Simulation summary

We ran HSE06 on monoclinic Hg1 In1 Li1 S6 Zn3 (space group Pm, no. 6) and found that its calculated Eg is 2.5 eV. When tetragonal Hg1 O1 (space group I4/mmm, no. 139) is calculated with r²SCAN, the calculated Eg is 0.0 eV. In the lab, Hg1 O1 (Pnma) shows a band gap of 2.2 eV. We ran DSH on monoclinic Cs1 In2 K1 O2 (space group Cm, no. 8) and found that its calculated Eg is 1.7 eV. We ran revPBE0 on tetragonal Ba1 S3 (space group P-42_1m, no. 113) ((001) plane strained biaxially by +0.5%) and found that its calculated Eg is 3.3 eV. Measurements on Ba1 S3 (P-421m) find a band gap of 2.51 eV (nanostructure, diffuse reflectance). We ran LDA on CoCuBi (space group F-43m) and found that its calculated Eg is 0.0 eV. When tetragonal Ag16 Mg8 Ru1 Se32 Si7 (space group P-42m, no. 111) is calculated with HSEsol, the calculated Eg is 1.2 eV. When cubic In2 O4 Sr1 (space group Fd-3m, no. 227) is calculated with GW (G₀W₀@r2SCAN), the calculated Eg is 3.7 eV. Experiment gives In2 O4 Sr1 (tunnel structure, Pnma) a band gap of 3.6 eV. We ran HSE06 on tetragonal Au6 Pd2 Sn1 (space group P4_2/mnm, no. 136) and found that its calculated Eg is 0.0 eV. When monoclinic C3H9ISn (space group P2_1/m, no. 11) is calculated with HSE06+D3(BJ), the calculated Eg is 5.0 eV. We ran r2SCANh on Zn16GeSi7O32 (space group I-4) and found that its calculated Eg is 4.3 eV. When orthorhombic Al4 Ge1 Hf1 O10 (space group Amm2, no. 38) is calculated with mTASK, the calculated Eg is 6.1 eV. When rhombohedral C18H48GeSi4 (space group R3, no. 146) is calculated with HSE06, the calculated Eg is 5.8 eV.